an optimally tuned hybrid run on NaAlSiS4 [#23] finished: computed band gap = 5.63 eV
r²SCAN run on perovskite NaMgF3 [#62] finished: V/N = 11.1 Å³ per atom; vs measured: volume = 11.28 Å³/atom (diffraction)